r2SCAN+U predicts that Sr2Fe2O5 (Pbcm) has a ratio of bulk to shear moduli (K/G) of 2.24, a longitudinal wave velocity of 6.40 km/s, a S-wave velocity V_S of 3.39 km/s, an average sound velocity of 3.79 km/s, a Debye temperature of 472 K and a κ_L,min of 1.3 W m⁻¹ K⁻¹.
r2SCAN+rVV10 predicts that BiAuSnTe3 (P21/m) has an energy above the convex hull of 89 meV/atom, a cohesive energy (E_coh) of 3.03 eV/atom, a density of 8.16 g cm⁻³ and a ΔE_f with SOC of -0.095 eV/atom.
r2SCAN+rVV10+SOC predicts that ZrPtS3Te (P3m1) (+1% isotropic strain within the (0001) plane) has a strain energy per atom of 2.209 meV/atom and an average in-plane normal stress (+ tensile, − compressive) of 1.565 GPa.
r²SCAN predicts that SnSi2S6 (C2/c) (at T = 300 K) has a third-order anharmonic force in classically sampled thermal configurations as a percent of the harmonic force of 16, a percentage contribution of four-phonon processes to the scattering of heat-carrying phonons of 15 and a percentage of κ_lat carried by phonon coherences of 5.
r2SCAN0+SOC predicts that AsF3 (Pna21) (P = 1.5 GPa) has a calculated direct gap E_g,dir of 7.821 eV.
r2SCAN+rVV10 with HSE06 band edges predicts that Al on Sn's site in CuAlSnSe4 (I-4) has a (0/−) level relative to the valence band maximum of 0.07 eV and a (0/−) level's depth below the conduction band minimum of 1.52 eV.
r2SCAN with spin–orbit coupling predicts that ordered Cd0.75Zn0.25O (Pmn21) (remark: The undoped crystal's own electrons and holes change the coefficient by 10 μV/K or more up to 10¹⁸ per cm³ at 300 K, up to 10¹⁹ at 600 K and up to 10²⁰ at 900 K, and the second set's often at heavier doping and lower temperature too. Those values, of which some even have their sign reversed, hang on the gap, and on giving electrons and holes the same relaxation time. r2SCAN usually makes a gap too narrow. HSE06 gives these bands a gap of 1.29 eV) has a c-axis Seebeck coefficient α_c (undoped, T = 300 K) of -391 μV/K, a c-axis Seebeck coefficient α_c (undoped, T = 600 K) of -199 μV/K and a c-axis Seebeck coefficient α_c (undoped, T = 900 K) of -147 μV/K.
r2SCAN+rVV10 gives C18H10F12I2N2 (P-1) an absolute value of eQV_zz/h at the iodine nucleus of 2163 MHz and a maximum iodine nuclear quadrupole resonance (NQR) frequency of 649 MHz.
r²SCAN predicts that Ba2PtAu6Zn (C2/m) has a principal EFG component V_zz at the Ba site of 5.26 ×10²¹ V/m², an EFG asymmetry (Ba) of 0.14, an absolute value of eQV_zz/h at the barium nucleus of 30.0 MHz, a maximum barium nuclear quadrupole resonance (NQR) frequency of 15.1 MHz, a principal EFG component V_zz at the Zn site of -7.30 ×10²¹ V/m² and an EFG asymmetry (Zn) of 0.20.
r²SCAN predicts that V2W3Ru (I41/amd) has a stiffness coefficient c11 of 443 GPa, a stiffness coefficient c12 of 222 GPa, a stiffness coefficient c13 of 180 GPa, a stiffness coefficient c33 of 478 GPa, a stiffness coefficient c44 of 116 GPa and a stiffness coefficient c66 of 144 GPa.
r²SCAN gives Ho2Ti3Si4 (P41212) a stiffness coefficient c11 of 217 GPa, a stiffness coefficient c12 of 80.2 GPa, a stiffness coefficient c13 of 60.0 GPa, a stiffness coefficient c33 of 252 GPa, a stiffness coefficient c44 of 82.5 GPa and a stiffness coefficient c66 of 108 GPa.
r2SCAN+U predicts that RbBe2UCl8 (R-3) has a principal EFG component V_zz at the Rb site of 2.03 ×10²¹ V/m², an EFG asymmetry (Rb) of 0.00, an absolute value of eQV_zz/h at the rubidium nucleus of 6.56 MHz, a maximum rubidium nuclear quadrupole resonance (NQR) frequency of 3.28 MHz, a principal EFG component V_zz at the Be site of -0.38 ×10²¹ V/m² and an EFG asymmetry (Be) of 0.00.
HSE06 with spin–orbit coupling predicts that holes in KAl(BH4)4 (Fddd) has a thermopower at room temperature for a doping level of 1e+18 cm⁻³ of 704 μV/K, a thermopower at room temperature for a doping level of 1e+19 cm⁻³ of 505 μV/K, a thermopower at room temperature for a doping level of 1e+20 cm⁻³ of 308 μV/K and a thermopower at room temperature for a doping level of 1e+21 cm⁻³ of 122 μV/K.
r2SCAN with spin–orbit coupling predicts that p-type conduction in TlIO3 (R3m) has a thermopower at 600 K for a doping level of 1e+18 cm⁻³ of 658 μV/K, a thermopower at 600 K for a doping level of 1e+19 cm⁻³ of 460 μV/K, a thermopower at 600 K for a doping level of 1e+20 cm⁻³ of 268 μV/K and a thermopower at 600 K for a doping level of 1e+21 cm⁻³ of 130 μV/K.
r2SCAN+rVV10 shifted to the HSE06 gap gives C12H28N2O4Pd (P-1) a direct absorption edge (α = 1 μm⁻¹) of 5.09 eV, a calculated absorption onset relative to the band gap of 0.30 eV, a direct absorption edge (α = 10 μm⁻¹) of 5.43 eV, a direct optical absorption coefficient α at λ = 589 nm of 0.00 per μm and an ideal solar cell efficiency for a 0.5 μm thick absorber with direct absorption only of 0.0 %.
When the (110) surface of GaP (F-43m) is measured, the surface electron affinity is 3.74 eV ((110) face, photoemission ionisation energy less the band gap). r²SCAN gives the (110) surface of zinc-blende GaP (F-43m) (ending in GaP over GaP, from the bulk band edges) a surface EA of 3.66 eV.